With DFT (r2SCAN), we obtain for rhombohedral ZnMnSeS (R3m, #160) (T = 300 K) a frequency below which heat is carried (50%) of 43 cm-1 and a frequency below which heat is carried (90%) of 96 cm-1.

Calculations on monoclinic Sr2FeGeN (P21/m, #11) with DFT (r2SCAN) yield an electrons per atom (filled shells, Fe 3d) of 6.5, a band centre from the Fermi level (filled shells, Fe 3d) of -3.02 eV, an electrons per atom (filled shells, Ge 4s) of 1.7, a band centre from the Fermi level (filled shells, Ge 4s) of -8.33 eV, an electrons per atom (filled shells, Ge 4p) of 3.9 and a band centre from the Fermi level (filled shells, Ge 4p) of -1.81 eV.

With DFT (PBEsol), we obtain for Bi4SnS4 (C2/m) a formation energy of -0.2 eV/atom.

With DFT (r2SCAN), we obtain for rhombohedral W2Mn3Co (R-3m, #166) a reflectance (450 nm) of 57 %, a reflectance (550 nm) of 59 %, a reflectance (633 nm) of 60 % and a reflectance (650 nm) of 60 %.

Calculations on CeRh3B (Pm-3m) with DFT (r2SCAN) yield a colour CIELAB (L*) of 78, a colour CIELAB (a*) of 6, a colour CIELAB (b*) of -5 and a colour CIELAB (C*) of 8.

With DFT (r2SCAN), we obtain for GaSi3 (C2/m) a magnetic moment of 0.0 μB/atom.

Calculations on monoclinic C10H10N2NiS8 (P21/c, #14) with r²SCAN+rVV10 yield a hole mass (along b) of 0.31 m_e and a hole mass (along c) of 1.5 m_e.

Calculations on Ba2GaWO6 (R-3m) with r²SCAN+U yield an energy above hull of 86 meV/atom and a density of 7.55 g/cm³.

With r²SCAN+rVV10, we obtain for CeO2(111) grown on Ge(111) a shortest distance across of 1.80 Å.

With PET-OMat-S (machine-learned potential), we obtain for LaHgSi (P63/mmc) a shear modulus (Hill average) of 44.61 GPa, a Young's modulus (Hill average) of 110.8 GPa, an elastic constant C11 of 143.0 GPa, an elastic constant C12 of 49.45 GPa, an elastic constant C13 of 46.57 GPa and an elastic constant C33 of 90.73 GPa.

With DFT-LDA, we obtain for cubic BZO (Pm-3m, #221) an isotropic shear modulus of 104 GPa, an isotropic Young's modulus of 260 GPa, an isotropic Poisson's ratio of 0.253, an elastic constant C11 of 351 GPa, an elastic constant C12 of 87.5 GPa and an elastic constant C13 of 87.5 GPa. Experiment gives BaZrO3 (Pm-3m) a shear modulus of 97.2 GPa (polycrystal, 96% dense, 298 K), a Young's modulus of 240.5 GPa (polycrystal, 96% dense, 298 K) and a Poisson's ratio of 0.31.

With PET-OMAD-S (machine-learned potential), we obtain for the orthorhombic RbAuS2 (100) surface (Cmcm, #63) (slab thickness = 5.7 Å) a surface energy of 0.2 J/m2.

Calculations on orthorhombic MnScAlS4 (Imma, #74) with DFT (r2SCAN) yield a mean Bader basin volume (Mn) of 11.2 Å³, a mean Bader basin volume (Sc) of 10.0 Å³, a mean Bader basin volume (Al) of 5.6 Å³ and a mean Bader basin volume (S) of 28.2 Å³.

With r²SCAN+rVV10, we obtain for monoclinic C9H6FNO2 (P21/c, #14) an energy above hull of 229 meV/atom, a cohesive energy of 5.35 eV/atom and a density of 1.65 g/cm³.

Calculations on monoclinic MgFe2Mo2O8Cl2 (C2/m, #12) with r²SCAN+U yield a field gradient Vzz (Mg) of 1.54 ×10²¹ V/m², a field gradient's asymmetry (Mg) of 0.57, a quadrupole coupling size (Mg) of 7.43 MHz, a highest NQR line (Mg) of 2.11 MHz, a field gradient Vzz (Fe) of 17.0 ×10²¹ V/m² and a field gradient's asymmetry (Fe) of 0.53.

Calculations on monoclinic CuGaTeS (Cc, #9) with DFT (r2SCAN) yield a strongest Raman line of 189 cm-1, a strongest Raman line percent of area of 35, a strongest Raman line efficiency of 9000 ×10⁻⁹ per cm per sr, a total Raman efficiency of 26000 ×10⁻⁹ per cm per sr and a mean electronic permittivity of 9.73.